We ran r2SCAN meta-GGA on orthorhombic Ni₃Sb and found that its ρ is 9.87 g/cm³, its signed distance to the hull of all other phases (positive above) is 34 meV atom⁻¹, its cohesive energy is 4.20 eV atom⁻¹ and its density of states at the Fermi energy is 0.70 per eV per atom.
We ran r2SCAN meta-GGA on La₂Bi₇O₁₄ [P1] and found that its ⟨q_Bader⟩(La) is 2.21 e, its ⟨q_Bader⟩(Bi) is 1.88 e and its ⟨q_Bader⟩(O) is -1.26 e.
When TbInO₃ [P6₃cm] is calculated with HSE06+D3 (remark: 4f levels left out), the computed Eg^dir is 3.91 eV.
We ran r2SCAN meta-GGA on NaPd₂PtSi₂ [Imm2] and found that its ⟨q_Bader⟩(Na) is 0.83 e, its ⟨q_Bader⟩(Pd) is -0.59 e, its ⟨q_Bader⟩(Pt) is -1.09 e and its ⟨q_Bader⟩(Si) is 0.71 e.
When Ca₂YGaTe₅ [Cmc2₁] is calculated with r²SCAN+rVV10, the density of states effective mass for electrons is 0.46 mₑ, the effective conduction band density of states (300 K) is 7.9e+18 cm^-3, the energy offset of the second conduction band from the first is 0.20 eV, the hole effective mass is 0.96 mₑ, the hole DOS effective mass is 1.9 mₑ and the Nv at 300 K is 6.7e+19 cm^-3.
When CaPd₂SbH [Cmcm] is calculated with r2SCAN meta-GGA, the mean ε2 over 800–2500 nm (interband only, no Drude term) is 14.
We ran r2SCAN meta-GGA on Hf₄C₃N [Pm-3m] and found that its volume is 12.3 Å^3/atom.
We ran r²SCAN+rVV10 on ZnIn₂Te₄ [I-4] and found that its magnetization M is 0.00 μB/atom.
When ordered GaSb₀.₇₅As₀.₂₅ [P-43m] is calculated with r²SCAN+rVV10, the modulus of rigidity is 37 GPa and the modulus of elasticity is 92 GPa.
When CO₂ [P4₂/mnm] is calculated with SevenNet-0+D3(BJ) (machine-learned potential) (remark: doubtful: it relaxed to a cell whose proportions differ from the given one's by over 8%), the volume is 14.4 Å^3/atom. Experiment gives CO2 (Pa-3) a volume of 14.82 Å³/atom (150 K, diffraction).
When KNb₂Cl₁₁ [P-1] is calculated with r²SCAN+rVV10 shifted to the HSE06 gap, the long-wavelength index of refraction is 2.05, the optical dielectric constant is 4.20, the refractive index at a wavelength of 589 nm is 2.17, the long-wavelength refractive-index anisotropy is 0.086, the birefringence (λ = 589 nm) is 0.117 and the Abbe no. is 11.
When NaMgSb [P4/nmm] ([110] axis strained uniaxially by +2%) is calculated with PET-OMAD-S+D3(BJ) (machine-learned potential), the volume is 25.5 Å^3/atom. In the lab, unstrained NaMgSb (P4/nmm) shows a volume of 27.57 Å³/atom (diffraction).
We ran r²SCAN+rVV10 on C₄H₁₀AuO₂PSe₂ [Iba2] and found that its density of states effective mass for electrons is 5.3 mₑ, its effective conduction band density of states (300 K) is 3.1e+20 cm^-3, its energy offset of the second conduction band from the first is 0.02 eV, its hole effective mass is 0.59 mₑ, its hole DOS effective mass is 2.3 mₑ and its Nv at 300 K is 8.8e+19 cm^-3.
When CaRhGa [P4/nmm] is calculated with r2SCAN meta-GGA, the lowest zone-centre optic mode frequency (negative when imaginary) is 122.1 cm⁻¹.
We ran DFT (PBEsol) on In2Ga2STe5 [Cm] (+4.5% biaxial strain in the (100) plane) and found that its volume is 33.6 Å^3/atom.
We ran GW (G0W0 from HSE06) on Ca₂Bi [I4/mmm] and found that its computed band gap is 0.74 eV.
When CuInSn2 [R3m] is calculated with r2SCAN meta-GGA, the Vzz(Cu) is 1.92 ×10²¹ V/m², the electric field gradient asymmetry η at the copper nucleus is 0.00, the Cu quadrupolar coupling constant CQ (absolute value) is 10.2 MHz, the highest Cu NQR frequency is 5.12 MHz, the Vzz(In) is -7.14 ×10²¹ V/m² and the electric field gradient asymmetry η at the indium nucleus is 0.00.
When manganochromite (MnCr₂O₄) (temperature: 300, grain: 20) is calculated with HSE06 hybrid DFT (remark: without scattering by spins), the phonon thermal conductivity in the direction of highest conductivity at 300 K from HSE06 Boltzmann transport calculations is 37.05 W/mK, the κL,avg (300 K, isotopically pure, BTE, HSE06) is 37.42 W/mK, the κL along a at 300 K (HSE06, BTE) is 37.05 W/mK, the HSE06 phonon thermal conductivity in the b direction at 300 K from Boltzmann transport theory is 37.05 W/mK and the phonon thermal conductivity along c at 300 K from Boltzmann transport calculations with the HSE06 hybrid functional is 37.05 W/mK.
When ordered ZnTe₀.₅Se₀.₅ [Cm] is calculated with r²SCAN with spin–orbit coupling, the energy separation of the spin-split valence bands is 0.00 meV, the linear spin-splitting coefficient for holes is 0.06 eV Å, the conduction-electron spin splitting is 0.00 meV and the coefficient α of the linear-in-k spin splitting in the conduction band is 0.08 eV Å.
We ran r2SCAN meta-GGA on ScPd₆Cu [Fm-3m] and found that its Drude plasma energy ħΩ_p is 4.99 eV, its r.m.s. Fermi speed is 4.16 ×10⁵ m/s and its bulk resistivity × electron mean free path is 9.73 ×10⁻¹⁶ Ω m².
We ran TPSSh on SO2 [P212121] (+3% shear strain between [001] and [010]) and found that its computed direct gap Eg,dir is 4.253 eV.
We ran r²SCAN+rVV10 on Sr3In2Bi4 [Pnnm] and found that its density of states at the Fermi level is 0.017 per eV per atom.
We ran r²SCAN+rVV10 on SbAs₃ [R-3m] and found that its shortest As–As distance is 2.50 angstrom and its minimum antimony–arsenic bond distance d_min is 2.73 angstrom.
When Si at infinite dilution in WC-type TaN is calculated with r2SCAN meta-GGA (remark: it replaces Ta), the E_sol at the solubility limit is 4.15 eV.